With r2SCAN+rVV10 shifted to the HSE06 gap, we obtain for C7H7ClCoN2O4 in C2/c a photon energy at which the direct absorption coefficient reaches 1 μm⁻¹ of 4.54 eV, a computed excess of the optical onset over the energy gap of 0.13 eV, a photon energy at which the direct absorption coefficient reaches 10 μm⁻¹ of 6.59 eV, a direct-transition absorption coefficient α(589 nm) of 0.00 per μm and an ideal solar cell efficiency for a 0.5 μm thick absorber with direct absorption only of 0.0 %. With EAM (force field), we obtain for the (001) surface of Mg2PdAu8 in C2/m (18.6 Å film) a surface energy per unit area of 1.31 J/m². Calculations on V2LaGe2 in I4/mmm with r2SCAN yield an average Bader volume of La of 21.6 Å3, an average Bader volume of V of 13.9 Å3 and an average Bader volume of Ge of 23.8 Å3. With r2SCAN with HSE06 band edges, we obtain for a LaH2/AlGaN2(000-1) Schottky junction (remark: this method failed its lab check) an electron barrier height of 1.55 eV and a hole barrier height of 2.63 eV. Calculations on Cr2CaSe4 in P2/m with HSE06 yield an ε_∞ of 7.98, a refraction index of 2.83, a linear birefringence of 0.590, an optical reflectivity at photon energies below E_g of 0.228 and an α_el of 26.8 Å³ per formula unit. Calculations on SrCu3Rh4O12 in Im-3 with r2SCAN yield a magnetic Curie temperature of 162 K, a mean-field critical temperature of 215 K, a paramagnetic Curie–Weiss temperature of 191 K and a spin-wave bandwidth of 301 meV. Calculations on the (20-21) surface of V3C in P6322 with r2SCAN yield an electron work function of 3.74 eV. With r2SCAN, we obtain for Pt2Rh2Ru in Immm a N_4d(E_F) of Ru in states/(eV·Ru atom) of 1.24, a N_4d(E_F) of Rh in states/(eV·Rh atom) of 1.27 and a N_5d(E_F) of Pt in states/(eV·Pt atom) of 1.01. With r2SCAN, we obtain for SnHfFe2 in Fm-3m a N_3d(E_F) of Fe in states/(eV·Fe atom) of 0.91, a N_5d(E_F) of Hf in states/(eV·Hf atom) of 0.21, a N_5s(E_F) of Sn in states/(eV·Sn atom) of 0.008 and a N_5p(E_F) of Sn in states/(eV·Sn atom) of 0.092. Calculations on Zn4AgPdLa2 in Amm2 with r2SCAN yield an intraband plasma frequency of 3.61 eV, a Fermi velocity v_F (rms) of 4.66 ×10⁵ m/s, an electrical resistivity times electron MFP of 18.9 ×10⁻¹⁶ Ω m², a smallest principal plasma frequency of 3.03 eV, a ħω_p (max) of 4.09 eV and a ρ × λ (best axis) of 15.4 ×10⁻¹⁶ Ω m². Calculations on Li4OBr2 in I4/mmm with LDA yield an E_f of -1.93 eV per atom. Calculations on amorphous zirconium titanium hafnium oxide (Ti/(Zr+Ti+Hf) = 0.21, Hf/(Zr+Ti+Hf) = 0.12) with r2SCAN+rVV10 (remark: a learned potential made the glass) yield a mass density (ρ) of 5.664 g/cm^3, an elastic modulus of 138.938 GPa, a ⟨CN_cation⟩ of 6.375, a mean bond length of 2.095 Å and a formation energy per atom (E_form) of -3.593 eV per atom. Calculations on O-site N in Sb2S6O21 in P-1 (site 2i at 0.38 0.09 0.09) with HSE06 yield a trap level E_t − E_v (+1/0) of 0.61 eV, a donor ionization energy (+1/0) of 5.37 eV, an acceptor ionization energy (0/-1) of 1.30 eV and a trap depth E_c − E_t (0/-1) of 4.68 eV. With r2SCAN, we obtain for barite-type rubidium perchlorate a V/N of 16.7 Å³/atom. When it is measured, the volume is 16.82 Å³/atom (diffraction). Calculations on BiAl2P in I-42d with r2SCAN yield a n (E ⊥ c) of 3.258 and a n (E ∥ c) of 3.261. Calculations on RhNaCs2Br6 in P-3m1 with r2SCAN+rVV10 yield a formation energy relative to the convex hull of 5 meV atom⁻¹, an energy of cohesion of 3.18 eV per atom and a calculated density of 4.51 g/cm^3.